holmium chromium sulfide (Ho2CrS4) (space group Pca21) by r2SCAN shifted to the HSE06 gap → long-wavelength refractive index 2.77, ε∞ 7.65, n at 589 nm 2.83, Δn (long-wavelength limit) 0.341, 589 nm birefringence 1.551, photon energy at which the direct absorption coefficient reaches 1 μm⁻¹ 1.53 eV
lanthanum cobalt carbide (LaCoC2) (space group P41) by r2SCAN → mass per unit volume 6.827 g/cm³, average nearest-neighbor distance ⟨dNN⟩ 1.856 Å, unit cell dimension a 3.861 Å, c-axis length 14.48 Å, mean Co-site bond distance (CN = 4) 1.997 Å
Ba2FeUO6 (space group Fm-3m) by r2SCAN+U and HSE06 → ε∞ 4.63, ionic permittivity 20.8, RI 2.15, linear birefringence 0.000, below-gap reflectance 0.133, electronic polarizability 19.2 Å³ per formula unit
lithium chromium oxide (LiCrO2) (space group Fd-3m) by HSE06 → magnitude of the largest Cr magnetic moment within atomic spheres 2.44 μB; vs lab value: LiCrO2 (R-3m): ordered moment = 2.68 μB (for Cr, give or take 0.13)
lithium yttrium rhodium arsenide (LiYRhAs) (space group F-43m) by r2SCAN50 → computed minimum direct band gap 2.491 eV
CaCo4Te4O12Cl2 (space group C2/c) by HSE06 → computed bandgap 3.96 eV
Sc10Ge3As3 (space group P-62m) by r2SCAN → V/N 19.7 Å3/atom
potassium nitrate phase IV by r2SCAN → rms displacement of K along the a axis at 298 K 0.178 Å, rms displacement of K along the b axis at 298 K 0.167 Å, rms displacement of K along c at 298 K 0.166 Å, rms displacement of N along the a axis at 298 K 0.161 Å, rms displacement of N along the b axis at 298 K 0.166 Å, rms displacement of N along c at 298 K 0.143 Å
cesium cadmium zinc chloride (Cs2CdZnCl6) (space group Fm-3m) by r2SCAN+rVV10 → splitting of the top two valence bands 0.00 eV
Ca2Pd3Sn4 (space group Cmce) by r2SCAN → V/N 21.9 Å3/atom
Mg-Nb-Pt compound Mg2NbPt9 (space group P4/mmm) by r2SCAN → density of states at the Fermi energy 0.73 per eV per atom
Ir-Be-Al compound IrBe4Al (space group F-43m) by r2SCAN → mass per unit volume 7.50 g/cm³, decomposition energy (negative if stable) -179 meV atom⁻¹, crystal binding energy relative to isolated atoms 4.95 eV per atom